Formula & Symmetry & Case & Method & Mean linear thermal expansion coefficient at 300 K [10⁻⁶/K] & Mean Grüneisen parameter at 300 K & Heat capacity at constant pressure at 300 K [J/(mol K)] & Entropy at 298.15 K [J/(mol K)] & measured \\
\hline
zincblende zinc selenide (ZnSe) & - & - & PET-OMAD-S (machine-learned potential) & 7.000 & 0.748 & 47.54 & 72.46 & linear thermal expansion coefficient 7 10⁻⁶/K (cubic), Grüneisen parameter 0.75 (high-temperature value, thermal expansion), heat capacity 49 J/(mol K) (sphalerite), standard entropy 71.1 J/(mol K) (cubic, 298 K) \\
zincblende indium phosphide (InP) & F4̄3m, cubic & 6 GPa & PBEsol & 0.940 & 0.168 & 44.34 & 63.26 & InP (F-43m) at ambient pressure: linear thermal expansion coefficient 4.6 10⁻⁶/K (300 K), Grüneisen parameter 0.6 (high-temperature value, thermal expansion), standard entropy 59.8 J/(mol K) (298 K); InP (zincblende, F-43m) at ambient pressure: heat capacity 45.2 J/(mol K) (300 K) \\